Simulation summary

Compound  Symmetry  Case  measured  Functional  Result
tetragonal Mg6NiPd4Pt  I4/mmm  uniaxial strain ∥ [001]: -0.8%  -  DFT-LDA  near-Fermi-level density of states (DOS, window half-width ≈ 0.4 eV) 0.320 states/eV per atom
monoclinic AgHfPd  C2/m  -  -  r2SCAN meta-GGA  mean atomic volume 18 Å³/atom
sellaite (F2Mg)  -  -1% (001) biaxial strain  unstrained F2Mg (P42/mnm): volume = 10.73 Å³/atom (diffraction)  CHGNet 0.3.0 (machine-learned potential)  mean atomic volume 11 Å³/atom
tetragonal CuMgRh14  P4/mmm  -  -  r2SCAN meta-GGA  mean atomic volume 14 Å³/atom
LiNb8O14  Pmc21  -  -  r2SCAN meta-GGA  mean atomic volume 12 Å³/atom
rhombohedral C2MgMnO6 (01-12)  R-3  terminated by half a plane of O, with half a plane of C2O2, half a plane of O and MgMn beneath  -  r2SCAN+U  vertical relaxation of surface oxygen (negative towards the centre of the slab) -1.74 Å
monoclinic MnC6N2H4Br2  P21  -  -  r2SCAN+rVV10 and HSE06  elastic stiffness C11 31.4 GPa; elastic stiffness C12 12.2 GPa; elastic stiffness C13 6.7 GPa; elastic stiffness C22 47.9 GPa; elastic stiffness C23 14.0 GPa; elastic stiffness C33 12.6 GPa
monoclinic Ag2F8GaNi  P2/m  -  -  r2SCAN+U  elastic stiffness C44 16.0 GPa; elastic stiffness C55 37.0 GPa; elastic stiffness C66 17.4 GPa; elastic stiffness C15 -7.7 GPa; elastic stiffness C25 8.6 GPa; elastic stiffness C35 7.3 GPa